First-principles data

r2SCAN+U run on Sr4CaYCu4Co2O14 [C2/m] finished: formation energy = -2.10 eV/atom
r2SCAN meta-GGA run on VRh2Ir [Ama2, no. 40] finished: interband ε2 (0.5 eV) = 60, interband ε2 (0.75 eV) = 47, interband ε2 (1 eV) = 39, interband ε2 (1.25 eV) = 45, interband ε2 (1.5 eV) = 58, interband ε2 (2 eV) = 64
r2SCAN+rVV10 with HSE06 band edges run on P63/mmc Cd(10-10) on Cmcm DyCl3(001) (remark: this method failed a lab check: a barrier's change between two metals on one substrate; 4f levels left out) finished: electron barrier = 0.28 eV, hole barrier = 4.50 eV
r2SCAN meta-GGA run on RuZn3 [I4/mmm, no. 139] finished: states at the Fermi level = 0.20 per eV per atom
r2SCAN meta-GGA run on CsCl-type ScPd finished: shear modulus = 40 GPa, Young's modulus = 109 GPa
r2SCAN meta-GGA run on SrIn [Fdd2, no. 43] finished: volume = 34.4 Å³/atom
r2SCAN+rVV10 run on Ti(TeO3)2 [P21/c, no. 14] finished: formation energy = -1.86 eV/atom
r2SCAN meta-GGA run on SrPd5Ge2 [Immm, no. 71] finished: superconducting gap = 0.023 meV, London penetration depth = 56 nm, coherence length = 3600 nm, Sommerfeld coefficient with phonon enhancement = 10 mJ/(K² mol of formula units), states of both spins at Fermi level = 0.40 per eV per atom, plasma energy = 4.1 eV
r2SCAN meta-GGA run on KRbAuBr3I [Pm, no. 6] finished: mean distance from the I site to its first shell of neighbours = 2.714 Å
r2SCAN meta-GGA run on Fe2TiIn [P4/mmm, no. 123] finished: mean Bader charge (Fe) = -0.45 e, mean Bader charge (Ti) = 1.21 e, mean Bader charge (In) = -0.32 e
r2SCAN+rVV10 run on cubic CoSi2(111) on an orthorhombic Sc2Te3(001) substrate finished: shortest distance across = 2.54 Å, interface dipole = 0.651 eV
MACE-MPA-0 (machine-learned potential) run on LaEr2Tl [P4/mmm] (remark: without LO-TO splitting) finished: highest zone-center phonon frequency = 101 cm-1
r2SCAN meta-GGA run on Yb2Zn(SO4)2(TeO3)2 [P-1, no. 2] finished: electrons per atom (filled shells, Yb 5d) = 1.2, band centre from the valence band top (filled shells, Yb 5d) = -3.70 eV, electrons per atom (filled shells, Yb 4f) = 13, band centre from the valence band top (filled shells, Yb 4f) = -1.35 eV, electrons per atom (filled shells, Zn 3d) = 9.9, band centre from the valence band top (filled shells, Zn 3d) = -3.87 eV
r2SCAN meta-GGA run on Ca3La4O9 [R3, no. 146] (remark: signs depend on the cell's orientation) finished: second-harmonic coefficient (d11) = -3.58 pm/V, second-harmonic coefficient (d33) = 0.66 pm/V, second-harmonic coefficient (d22) = -0.27 pm/V, second-harmonic coefficient (d31) = -0.26 pm/V
r2SCAN+rVV10 run on AsPO4 [P21/m, no. 11] finished: mean electron effective mass = 1.80 m_e
r2SCAN meta-GGA run on Au5Sn4Sb [R-3m, no. 166] finished: width of hyperbolic range = 0.00 eV, mean interband ε2 from 800 to 2500 nm = 40
r2SCAN+rVV10 run on TeF4 [P212121] (remark: without LO-TO splitting) finished: highest zone-center phonon frequency = 672 cm-1
r2SCAN meta-GGA run on Nb3W13 [Amm2, no. 38] finished: nearest neighbours (W–W) = 2.73 Å, nearest neighbours (Nb–W) = 2.76 Å
r2SCAN meta-GGA run on Sm3RuO7 [Amm2, no. 38] (remark: 4f levels left out) finished: energy above hull = 0.0 meV/atom, density = 7.43 g/cm³, net moment without 4f moments = 0.00 μB per formula unit
HSE06 hybrid DFT run on CaMo0.75Fe0.25O3 [Pnma, no. 62], statistically disordered mixed crystal (remark: One of its two starts of the spins gave no result, and may have been far lower, so its energies are only upper limits) finished: calculated band gap = 0.83 eV
r2SCAN meta-GGA run on La2NiPtP2 [P-6m2, no. 187] finished: colour CIELAB (L*) = 71, colour CIELAB (a*) = -5, colour CIELAB (b*) = 8, colour CIELAB (C*) = 9
r2SCAN+rVV10 run on La7IrI12 [R-3, no. 148] finished: net magnetic moment = 0.00 μB/atom
r2SCAN meta-GGA run on TaNb12Au3 [Pmmm, no. 47] finished: unscreened plasma energy of free electrons = 2.40 eV, least unscreened plasma energy over polarisations = 2.22 eV, lowest plasmon = 20.54 eV, plasmonic quality −ε1/ε2 at 633 nm = 0.28, sunlight absorbed by an opaque piece = 32 %, daylight through a 10 nm film = 15 %
HSE06 hybrid DFT run on Y2MoO3(SeO3)3 [P-1], interstitial Y finished: transition level above valence band (+3/+1) = 2.04 eV, transition level below conduction band (+3/+1) = 2.14 eV, transition level above valence band (+1/0) = 3.16 eV, transition level below conduction band (+1/0) = 1.03 eV
r2SCAN+U run on beryllium aluminate [Pnma, no. 62] finished: bulk modulus = 236 GPa; vs lab value: bulk modulus = 242 GPa (chrysoberyl, single crystal, isothermal, pressure derivative assumed 4, static compression)
r2SCAN+rVV10 run on β-tellurium dioxide, 300 K finished: median speed (heat carriers along the best direction) = 1.9 km/s, median lifetime (heat carriers along the best direction) = 12 ps
r2SCAN meta-GGA run on Sc2Co3Si5 [C2/c, no. 15] finished: elastic constant (C11) = 315 GPa, elastic constant (C12) = 122 GPa, elastic constant (C13) = 80.2 GPa, elastic constant (C22) = 266 GPa, elastic constant (C23) = 113 GPa, elastic constant (C33) = 248 GPa
r2SCAN+rVV10 with HSE06 band edges run on Cd3BeTe4 [P-43m, no. 215], antisite cadmium on the tellurium sublattice (Cd_Te) finished: transition level above valence band (+2/+1) = 0.78 eV, transition level below conduction band (+2/+1) = 1.32 eV, transition level above valence band (+1/0) = 0.83 eV, transition level below conduction band (+1/0) = 1.26 eV, transition level above valence band (0/-1) = 1.64 eV, transition level below conduction band (0/-1) = 0.46 eV
r2SCAN meta-GGA run on MgPd2As [Cmcm, no. 63] finished: formation energy = -0.54 eV/atom
r2SCAN+U run on nickel orthotellurate [R3, no. 146] finished: largest spin moment within a sphere = 1.70 μB; vs lab value: ordered moment = 2.03 μB (for Ni, neutron powder diffraction)
r2SCAN+rVV10 run on Cs2CuAs [Cmcm, no. 63] finished: mean Bader charge (Cs) = 0.68 e, mean Bader charge (Cu) = -0.13 e, mean Bader charge (As) = -1.23 e
r2SCAN+rVV10 run on C17H16ClCuN3O2 [P21] finished: site moments (Cu) = 0.63 μB, site moments (Cl) = 0.07 μB